formula  space group  case  theory  remark  result  experimental value
tetragonal diiron boride  I4/mcm  -  r2SCAN  -  mean atomic volume 9.2 Å³/atom  volume 9.24 Å³/atom (diffraction)
LaYIn2Se4  P2/m  -  r²SCAN+rVV10  -  formation energy -1.51 eV/atom  -
Cs4PtAu2  Pnma  -  r2SCAN  -  mean atomic volume 42.5 Å³/atom  -
Ba2GaGeN(10-1)  P2_1/m  Ge termination above Ba  r²SCAN+rVV10  -  surface energy σ 0.75 J/m2  -
hexagonal Pd2Ge  -  -  revPBE  -  magnetization M 0.00 μ_B/atom  -
CsEuMgTe3  Cmcm  -  r²SCAN+rVV10  -  magnitude of the spin contribution to the europium magnetic moment in the presence of SOC 6.55 Bohr magnetons  -
GaNb(PO4)2(SO4)  Cc  -  r2SCAN  has imaginary modes; without LO-TO splitting  highest Γ-point phonon frequency 1346 1/cm  -
PZT 25/75  I4mm  oxygen 1s core state, reference: IrO2, in space group 136  r2SCAN  -  core-electron binding energy (CEBE) measured from the VB top 528.22 eV; chemical shift of the core level -1.78 eV; ΔBE (initial-state contribution) -2.74 eV; final-state part of the XPS binding energy shift 0.95 eV  -
Mg2CdZn2Te5  I-4m2  Li on Zn's site  r²SCAN+rVV10 with HSE06 band edges  -  (-1/0) defect level above the top of the valence band 0.12 eV; (-1/0) defect level below the bottom of the conduction band 2.21 eV  -
Pd12Pt6Sn  R-3  -  r2SCAN  -  density of states at the Fermi level 1.40 per eV per atom  -
NaV3O7  C2  -  r²SCAN+U  -  nearest-neighbour bond length d(V–O) 1.68 Å; nearest-neighbour bond length d(Na–O) 2.27 Å  -
calcium pyrovanadate  C2/m  -  r²SCAN shifted to the HSE06 gap  -  direct absorption edge (α = 1 μm⁻¹) 4.93 eV; theoretical offset of the absorption onset above the band gap 0.16 eV; direct absorption edge (α = 10 μm⁻¹) 5.00 eV; α_direct at λ = 589 nm 0.00 per μm; limiting efficiency of a 0.5-micrometre-thick solar cell based on the direct absorption spectrum 0.0 %  -
junction between Al0.375Ga0.625As and gallium arsenide on a (110) GaAs substrate  -  -  HSE06 + SOC  -  conduction-band offset (GaAs minus Al0.375Ga0.625As) -0.294 eV; valence-band offset (Al0.375Ga0.625As minus GaAs) -0.212 eV; theoretical bandgap of Al0.375Ga0.625As 1.811 eV; theoretical bandgap of GaAs 1.304 eV  -
Mg4TaAg5  P4/mmm  -  PBEsol  -  reflectance at 589 nm 70.46 %; refractive index at a wavelength of 589 nm 2.083; extinction coefficient at 589 nm 4.324; extinction coefficient at 193 nm 1.434  -
CaNiP2O7  P-1  absolute temperature 600 K  r²SCAN+U  -  cubic-to-harmonic force ratio in percent at classical thermal displacements 18; four-phonon percentage of the total scattering rate of heat-carrying phonons 23; percentage of κ_lat carried by phonon coherences 48  -
aluminum thiophosphate  P-42c  aluminum 2p core state, reference: aluminium, in space group 225  r2SCAN  -  core-electron binding energy (CEBE) measured from the VB top 73.18 eV; chemical shift of the core level 0.48 eV; ΔBE (initial-state contribution) -0.93 eV; final-state part of the XPS binding energy shift 1.42 eV  -
Na3Zn2NiF9  P-3m1  -  r²SCAN+U  -  energy above the hull (EAH) 76 meV/atom; crystal density 3.80 g/cc  -
Ba3In2O4S2  I4/mmm  -  r2SCAN  -  magnitude of the O quadrupole coupling constant 6.39 MHz; highest O NQR frequency 1.88 MHz; S-site V_zz 9.50 ×10²¹ V/m²; EFG asymmetry parameter η at the S site 0.00; magnitude of the S quadrupole coupling constant 15.9 MHz; highest S NQR frequency 7.97 MHz  -
Ca2Zn3Al  P6_3/mmc  -  r2SCAN  -  formation energy -0.33 eV/atom  -
Pd5AuIn2  I4/mmm  -  PBEsol  without LO-TO splitting  highest Γ-point phonon frequency 203 1/cm  -
CsAuTe  Pmma  -  r²SCAN+rVV10  -  ⟨V_Bader⟩(Cs) 38.9 Å^3; ⟨V_Bader⟩(Au) 31.3 Å^3; ⟨V_Bader⟩(Te) 46.4 Å^3  -
ZnMnCr2F8  C2/m  -  r²SCAN+U  -  elastic stiffness C46 6.1 GPa  -
Ba2Bi2CuMgF14  C2/c  -  r2SCAN  -  energy above the hull (EAH) 65 meV/atom; cohesive energy 4.44 eV/atom; crystal density 5.73 g/cc; SOC-corrected formation energy -3.055 eV/atom  -
FeRh2Zn(110)  Fm-3m  -  r2SCAN  -  vacuum work function 4.70 eV  -